Q: What does PBEsol with the coupling to phonons give for Pt<sub>3</sub>LaSi (space group P4mm, no. 99)?
A: The electronic specific heat coefficient γ is 12.13 mJ/(mol K²).
In experiments on it, the Sommerfeld coefficient is 9 mJ/(mol K²) (specific heat).

Q: What does PBEsol with the coupling to phonons give for kotulskite (PdTe) (space group P63/mmc)?
A: The electronic specific heat coefficient γ is 5.78 mJ/(mol K²).
When PdTe (P63/mmc) is measured, the Sommerfeld coefficient is 6.3 mJ/(mol K²) (below 10 K, from the heat capacity, on a polycrystal).

Task: estimate the PBEsol with the coupling to phonons result for AlB2-type MgB2 (space group P6/mmm).
Answer: electronic specific heat coefficient γ 2.59 mJ/(mol K²)
Measurements on it find a Sommerfeld coefficient of 2.529 mJ/(mol K²) (polycrystal, specific heat).

Q: What does PBEsol with the coupling to phonons give for Nb<sub>3</sub>Ti (space group Immm, no. 71)?
A: The electronic specific heat coefficient γ is 35.51 mJ/(mol K²).
Experiment gives Ti0.25Nb0.75 (alloy, Im-3m) a Sommerfeld coefficient of 10.22 mJ/(mol K²) (low-temperature specific heat).

Task: estimate the PBEsol with the coupling to phonons result for rock-salt TiN (space group Fm-3m).
Answer: electronic specific heat coefficient γ 3.14 mJ/(mol K²)
As measured, TiN (Fm-3m) has a Sommerfeld coefficient of 3.3 mJ/(mol K²) (B1, low-temperature specific heat).

Q: What does PBEsol with the coupling to phonons give for Pt?
A: The electronic specific heat coefficient γ is 7.16 mJ/(mol K²).
When Pt (Fm-3m) is measured, the Sommerfeld coefficient is 6.49 mJ/(mol K²) (fcc).